At the rVV10 level, Ga₃Al₅As₃Sb₅ (space group R3m) shows a calculated band gap of 0.00 eV.

According to DFT-HSE06, K₂ScSbTe₃S (space group Pm) (ε = +2.4% along [001], all other strain components zero) has a calculated band gap of 1.91 eV.

At the DFT-HSE06 level, Hf3CdC (space group Cmcm) (on the lattice of Hf3AlC) shows a calculated band gap of 0.00 eV.

At the OFR2 level, LaGa₆Al (space group P4/mmm) ([110] axis strained uniaxially by +3%) shows a calculated band gap of 0.00 eV.

According to DFT-HSE06, La3CoSn3 (space group C2/m) has a calculated band gap of 0.00 eV.

According to DD-r2SCANH, Mg₅CdZn₂O₈ (space group P4/mmm) (under 5 GPa) has a calculated band gap of 3.73 eV.

At the an optimally tuned hybrid with spin-orbit coupling level, Ba₄Sn₃O₁₀ (space group Cmce) shows a calculated band gap of 5.59 eV.

At the vdW-DF3-opt2 level, alpha-LiFePO₄ shows a calculated band gap of 0.37 eV.

According to HISS, CaAg2Ge2 (space group I4/mmm) has a calculated band gap of 0.00 eV.

According to GW (G₀W₀@HSE06), Ge₃Si (space group R3m) (-1% biaxial strain parallel to (0001)) has a calculated band gap of 0.99 eV.

According to r2SCAN+rVV10, ScPt₂In₂ (space group Pmmn) has a calculated band gap of 0.00 eV.

According to DFT-HSE06, hexagonal Sb₂Te (space group P3̄m1) has a calculated band gap of 0.00 eV.

According to DFT-r2SCAN, LaCuOTe (space group P4/nmm) has a calculated band gap of 1.48 eV. In the lab, it shows a band gap of 2.3 eV (ZrCuSiAs type).

According to DD-RSH-CAM with spin-orbit coupling, Ag₂ZnSiS₄ (space group Pc) has a calculated band gap of 3.53 eV. As measured, it has an optical gap of 3.28 eV.

According to mBEEF, Ca₂Ti₂SnO₈ (space group C2/m) (ε = +3% along [001], all other strain components zero) has a calculated band gap of 3.48 eV.

According to DFT-HSE06, NaCuMnSe₂ (space group P3m1) has a calculated band gap of 1.77 eV.

At the DFT-r2SCAN level, Mo₂Zn (space group P3̄m1) shows a calculated band gap of 0.00 eV.

At the DFT-PBEsol level, Hf₃V₃C₅N (space group P4/mmm) shows a calculated band gap of 0.00 eV.

According to DFT-HSE06, Cd2Zn3S2Te3 (space group R3m) (-2% biaxial strain in the (0001) plane) has a calculated band gap of 0.82 eV.

At the r2SCAN+rVV10 level, MoTeSe (space group P-3m1) shows a calculated band gap of 0.59 eV.

According to r2SCAN+rVV10, Y₅GeTe₄ (space group I4/m) has a calculated band gap of 0.00 eV.

According to HSE06+D3, PtN₂O₂ (space group R3̄m) (+3% biaxial strain parallel to (0001)) has a calculated band gap of 2.94 eV.

According to DFT-HSE06, KTl₂BS₃ (space group P2₁/m) has a calculated band gap of 1.91 eV.

According to DD-r2SCANH with spin-orbit coupling, LiVWO₆ (space group Cm) has a calculated band gap of 5.31 eV.

According to DFT-HSE06, K₃Y₃MnS₈ (space group R3̄m) has a calculated band gap of 1.27 eV.

According to r2SCAN+D4, KSb₅S₈ (space group Pc) has a calculated band gap of 1.82 eV. When it is measured, the optical gap is 1.82 eV (crystalline).

At the DD-r2SCANH level, CdZn₃Se₄ (space group R3m) (under 3 GPa) shows a calculated band gap of 2.43 eV. Experimentally, CdZn3Se4 (alloy, F-43m) has a band gap of 2.46 eV (film, 15 K, photoluminescence).

At the r2SCAN+rVV10 level, Zn₃SnSe₅ (space group P6₃/mmc) shows a calculated band gap of 0.00 eV.

According to DFT-HSE06, Hf3TiS8 (space group R-3m) has a calculated band gap of 0.73 eV.

According to DFT-HSE06, L12 VRh₃ (-1.6% biaxial strain parallel to (001)) has a calculated band gap of 0.00 eV.

According to DFT-r2SCAN, Fe₅Pt₃ (space group P4/mmm) has a calculated band gap of 0.00 eV.

At the DFT-r2SCAN level, SrNiRh (space group Imma) shows a calculated band gap of 0.00 eV.